At the PBEsol+DMFT level, delafossite PdCoO2 (R-3m) (at 5 GPa) shows a Sommerfeld constant of 1.356 mJ/(mol K²). Experiment gives PdCoO2 (R-3m) at ambient pressure a Sommerfeld coefficient of 1.28 mJ/(mol K²).

According to PBEsol+DMFT, Y4Ni3PdAs4 (Pmm2) has a Sommerfeld constant of 9.46 mJ/(mol K²).

At the PBEsol+DMFT level, SrIrRhSe6 (P312) shows a Sommerfeld constant of 8.154 mJ/(mol K²).

According to PBEsol+DMFT, ScCo3B2 (P6/mmm) (+2% uniaxial strain along [11-20]) has a Sommerfeld constant of 8.778 mJ/(mol K²).

According to PBEsol+DMFT, TiAuZn (P4mm) has a Sommerfeld constant of 10.479 mJ/(mol K²).

At the PBEsol+DMFT level, NbCo2Cu (Fm-3m, No. 225) (constrained to the NbCo2Al lattice) shows a Sommerfeld constant of 5.580 mJ/(mol K²).

At the PBEsol+DMFT level, Ti4AsSiN2 (P-6m2, No. 187) (constrained to the Ti4AuSiN2 lattice) shows a Sommerfeld constant of 12.040 mJ/(mol K²).

According to PBEsol+DMFT, Hf2VS2Se4 (Cm, No. 8) (constrained to the Hf2TaS2Se4 lattice) has a Sommerfeld constant of 33.183 mJ/(mol K²).

According to PBEsol+DMFT, Hf2VS6 (R-3) (-3% biaxial strain in the (0001) plane) has a Sommerfeld constant of 30.861 mJ/(mol K²).

At the PBEsol+DMFT level, fcc Fe (Fm-3m, No. 225) shows a Sommerfeld constant of 21.12 mJ/(mol K²). Measurements on Fe (Im-3m) find a Sommerfeld coefficient of 4.98 mJ/(mol K²) (low temperature, low-temperature heat capacity).

At the PBEsol+DMFT level, Ni4FeGa5 (P4/mmm, No. 123) (constrained to the Ru4FeGa5 lattice) shows a Sommerfeld constant of 18.36 mJ/(mol K²).

At the PBEsol+DMFT level, WTiS2Se2 (R3m, No. 160) shows a Sommerfeld constant of 3.144 mJ/(mol K²).

At the PBEsol+DMFT level, TiVPtS6 (Cm, No. 8) ((010) in-plane biaxial strain of -2%) shows a Sommerfeld constant of 34.209 mJ/(mol K²).

According to PBEsol+DMFT, ZrNiSi (I4/mmm, No. 139) has a Sommerfeld constant of 6.189 mJ/(mol K²).

According to PBEsol+DMFT, TaHfMoS6 (P3m1, No. 156) has a Sommerfeld constant of 6.462 mJ/(mol K²).

According to PBEsol+DMFT, HfTi3N4 (Pm-3m, No. 221) has a Sommerfeld constant of 9.904 mJ/(mol K²).